Calculations on the BaGa (112̄0) surface (P6₃/mmc, #194) (d_slab = 8.4 Å) with HSEsol (remark: doubtful: it includes the strain energy of another functional's geometry) yield a surface energy of 0.6 J/m2.
With DFT (r2SCAN), we obtain for In₄GaBi (Immm, #71) a states at the Fermi level of 0.42 per eV per atom.
Calculations on Ba₃V₂O₃S₄ (P6₃, #173) with DFT-PBEsol yield a lattice constant a of 10.04 Å and a lattice constant c of 5.867 Å. Measurements on it find a = 10.166, c = 5.931 Å (293 K, diffraction).
Calculations on CrNiPd2 (P4/mmm) with DFT (r2SCAN) yield a volume of 14 Å³/atom.
Calculations on NiAg2CuIn2 (P3m1) (-4.5% biaxial strain in the (0001) plane) with DFT-PBEsol yield a density of states within about 0.2 eV of the Fermi level of 0.303 states/eV per atom, an energy relative to the unstrained cell of 47.83 meV/atom and a mean in-plane stress, positive in tension of -10.30 GPa.
With r²SCAN+rVV10, we obtain for strontium subnitride (R3̄m, #166) a field gradient Vzz (Sr) of -0.20 ×10²¹ V/m², a field gradient's asymmetry (Sr) of 0.00, a quadrupole coupling size (Sr) of 1.45 MHz, a highest NQR line (Sr) of 0.241 MHz, a field gradient Vzz (N) of 0.82 ×10²¹ V/m² and a field gradient's asymmetry (N) of 0.00.
Calculations on the 4f core orbital of platinum in 1T-platinum disulfide (P3̄m1, #164) (reference: platinum, in space group 225) with DFT (r2SCAN) yield a binding energy from the valence band top of 73.18 eV, a binding energy shift of 2.11 eV, an initial state part of the shift of 1.08 eV and a screening part of the shift of 1.03 eV.
With DFT (r2SCAN), we obtain for Y₃Ni₁₃B₂ (P6/mmm, #191) (remark: metallic, and in good metals electrons carry most of the heat) a bulk over shear modulus of 2.05, a longitudinal sound speed of 6.01 km/s, a transverse sound speed of 3.27 km/s, a mean sound speed of 3.65 km/s, a Debye temperature of 467 K and a minimum lattice thermal conductivity of 1.3 W/(m K). As measured, it has a Debye temperature of 374 K (calorimetric).
Calculations on V₄ZnGa₃ (Pmna, #53) with DFT (r2SCAN) yield a formation energy of -0.2 eV/atom.
Calculations on RhPdSn (P6₃/mmc, #194) with DFT (r2SCAN) yield an absorption of a small sphere in water (400 to 700 nm) of 21 μm²/μm³ and an absorption of a small sphere in water (700 to 1350 nm) of 6.8 μm²/μm³.
With r²SCAN+rVV10, we obtain for P42/mnm MoO2(100) on Fm-3m ZrB12(110) a shortest distance across of 1.38 Å and a contact potential of 1.31 eV.
Calculations on A15 V3Au (Pm-3n) (at 600 K) with DFT (r2SCAN) yield a median free path (heat carriers) of 26 nm, a median speed (heat carriers) of 2.1 km/s and a median lifetime (heat carriers) of 12 ps.
With r²SCAN+U, we obtain for BaMn(SeO₄)₂ (R3̄, #148) an effective density of valence states at 300 K of 5.3e+20 per cm³, a distance to the next valence band of its spin of 0.01 eV and a distance to the valence top of the other spin of 1.51 eV.
With DFT (r2SCAN), we obtain for MgPd₈Sn₂ (Immm, #71) a field gradient Vzz (Mg) of -0.15 ×10²¹ V/m², a field gradient's asymmetry (Mg) of 0.32, a quadrupole coupling size (Mg) of 0.722 MHz, a highest NQR line (Mg) of 0.213 MHz, a field gradient Vzz (Sn) of -2.93 ×10²¹ V/m² and a field gradient's asymmetry (Sn) of 0.79.
Calculations on Ti5S8 (Pm) with r²SCAN+rVV10 yield a bulk modulus of 54 GPa.
Calculations on α-MnTe (P63/mmc) with r²SCAN+rVV10 yield an electron density of states mass of 3.6 m_e, an effective density of conduction states at 300 K of 1.7e+20 per cm³, a distance to the next conduction band of its spin of 0.83 eV, a hole mass of 0.27 m_e, a hole density of states mass of 0.63 m_e and an effective density of valence states at 300 K of 1.3e+19 per cm³. As measured, MnTe (P63/mmc) has a hole mass of 0.47 m_e (hexagonal, 5e+19 carriers per cm³, 77 to 240 K, p-type, from thermopower).
With M11-L, we obtain for HgZn₂Te₃ (P3m1, #156) an electron effective mass of 0.15 m_e.
With r²SCAN+rVV10, we obtain for CsHBrF (Pm, #6) an electrons per atom (filled shells, F 2p) of 5.6 and a band centre from the valence band top (filled shells, F 2p) of -4.93 eV.
Calculations on YBi₂O₄F (P4/mmm, #123) with DFT (r2SCAN) yield an electron effective mass of 0.29 m_e.
With r²SCAN+rVV10 shifted to the HSE06 gap, we obtain for C12H9AuCl3N3 (P-1) a calculated onset above band gap of 0.18 eV, an onset of direct absorption at 10 per μm of 3.54 eV, a direct absorption at 589 nm of 0.00 per μm and an efficiency of an ideal solar cell 0.5 μm thick by direct absorption of 5.9 %.
With DFT (r2SCAN), we obtain for Bi(BF₄)₃ (P6₃/m, #176) an electron effective mass of 2.60 m_e.
With hybrid DFT (HSE06), we obtain for Br on O's site in monoclinic HfO2 (P21/c) (site 4e at 0.43 0.17 0.66) a transition level above valence band (+1/0) of 5.18 eV, a transition level below conduction band (+1/0) of 0.54 eV, a transition level above valence band (0/-1) of 5.62 eV and a transition level below conduction band (0/-1) of 0.09 eV.
With r²SCAN+rVV10, we obtain for I4̄2d AgInTe₂(110) covered by Pm3̄m LaZn(110) a shortest distance across of 2.54 Å and an interface dipole of -1.13 eV.
Calculations on LuMn5Al7 (Imm2) with DFT (r2SCAN) yield a shear modulus of 73 GPa and a Young's modulus of 172 GPa.
With DFT (r2SCAN), we obtain for ZrP₂S₆ (P4₂/m, #84) a nearest neighbours (P–S) of 2.01 Å and a nearest neighbours (Zr–S) of 2.61 Å.
Calculations on Pb(111) on TiO2(101) (rutile structure) with r²SCAN+rVV10 yield a spacing of 2.56 Å.
Calculations on a neutral zirconium monovacancy (V_Zr) in G-phase Zr₆Co₁₆Ge₇ (Zr-rich conditions) with DFT (r2SCAN) yield a unrelaxed formation energy of 4.49 eV and a change of net moment of 0.0 μB.
With rev-vdW-DF2, we obtain for Cs₄Ba₃Bi(CO₃)₄SeF₃ (P6̄m2, #187) a calculated band gap of 1.2 eV.
With r²SCAN+rVV10, we obtain for KAg₂PSe₃S (Cm, #8) a band centre from the valence band top (filled shells, Se 4p) of -3.27 eV, an electrons per atom (filled shells, S 3p) of 4.7 and a band centre from the valence band top (filled shells, S 3p) of -3.84 eV.
Calculations on CePd₂Al₃ (P6/mmm, #191) with DFT (r2SCAN) yield a log moment slope with log volume of 1.30 and a hydrostatic bulk modulus of 111 GPa.
With r²SCAN+rVV10, we obtain for Imma MgB₇(011) covered by P6₃/mmc Cr₂AlC(0001) (remark: this method failed a lab check: work of separation) a work of separation of 4.55 J/m².
With WC, we obtain for Zr2TiAg3 (P4/mmm) (on the lattice of Zr2TiZn3) a magnetic moment of 0.1 μB/atom.